DFT results

[r²SCAN] CoRh2Se6 in C2/m: single-crystal elastic constant C46 = -11.2 GPa
[r2SCAN+rVV10] SnBrI in Pnma, No. 62, +1.5% equibiaxial strain in (001), other strain components zero: conduction-band effective mass = 0.45 m_0
[r²SCAN] CaMgOS in Pca21, (120) surface, ending in CaS over MgO: mean of the two principal surface stresses (tension positive) = 0.4 N/m
[r²SCAN] Ca2Fe2Ge2C in C2/m, No. 12: E_f = -0.33 eV per atom
[r2SCAN with HSE06 band edges] polar orthorhombic zirconium oxide, substitutional Cl on the O site, 4a site at x = 0.13, y = 0.43, z = 0.36, growth conditions giving the lowest defect formation energy (remark: further charges may be stable): formation energy with the Fermi level at midgap = 0.90 eV
[r2SCANh] wurtzite cadmium(II) telluride, +1.5% shear deformation between [0001] and [11-20]: calculated band gap = 1.68 eV; vs measured: CdTe (P63mc): band gap = 1.47 eV (film, UV-Vis absorption)
[r2SCAN+rVV10] Cs2GaNpCl6 in Fm-3m, No. 225: E_f = -2.08 eV per atom
[r2SCAN+rVV10] C12H24Cl2CuMn2N4O8 in P-1: Cu magnetic moment = 0.63 μ_B